Computed values

ordered Cd0.5Mg0.5S0.5Se0.5 in No. 25 by HSE => theoretical E_gap 2.6 eV
trirutile nickel tantalate by r2SCAN+U => D_calc 8.41 g/cm³, ΔE vs. competing phases -35 meV atom⁻¹
B2NP in No. 38, -3% strain applied along the [100] axis by GFN1-xTB (tight binding) => cell volume per atom 10 A^3/atom
Cr2GeO4F2 in P42/mnm by GGA-PBE => theoretical minimum vertical gap between the valence and conduction bands 1.18 eV
Rb3AlCl6 in No. 225 by r2SCAN+rVV10 => formation energy -2.1 eV atom⁻¹
PtPb3Bi in No. 136 by r2SCAN+rVV10 => energy of the top of the occupied d states -1.69 eV
CuScS2 in No. 156 by r2SCAN+rVV10 => formation energy -1.5 eV atom⁻¹
WOCl3 (tungsten oxytrichloride) in No. 44 by r2SCAN+D4 => magnetic moment per atom 0.0 μ_B/atom
NaBiTe2 in No. 166 by GGA-PBEsol => D_calc 6.306 g/cm³, avg. NN distance rNN 3.153 Å, lattice constant a 4.437 Å, length of lattice vector c 22.58 Å, average Na-site bond length (6 nearest neighbors) 3.232 Å
TaSbO5 in I4mm by GGA-PBE (remark: doubtful) => directionally averaged hole effective mass (harmonic mean) 1.497 m0
Li2MgPt4Zn in P4/mmm by r²SCAN => formation energy -0.7 eV atom⁻¹
TiRhAl2 in No. 123 by r²SCAN => elastic stiffness c13 117.6 GPa, elastic stiffness c33 224.7 GPa, elastic stiffness c44 115.3 GPa, Poisson's ratio (Voigt–Reuss–Hill average) 0.299, longitudinal wave speed cL in a polycrystal 6.661 km/s, transverse sound velocity vt of the polycrystalline aggregate 3.568 km/s
Ti2ZnN MAX phase by PBEsol with the coupling to phonons => γ 6.89 mJ/(mol K²)
cubic double perovskite Sr2MnTeO6 by HSE => formation energy -2.2 eV atom⁻¹
YbPd in Pm-3m by r2SCAN+rVV10 => formation energy -0.8 eV atom⁻¹; vs experiment: formation enthalpy = -132 kJ/mol (Knudsen effusion mass loss and mass spectrometry)
TiAl3-type NbGa3, (001) in-plane biaxial strain of -0.75% by GGA-PBEsol => basal-plane ρλ 53.44 10⁻¹⁶ Ω m², ρλ product along [001] 33.95 10⁻¹⁶ Ω m², total energy per atom referenced to zero strain 1.892 meV atom⁻¹, half-trace of the in-plane stress tensor (compression negative) -2.688 GPa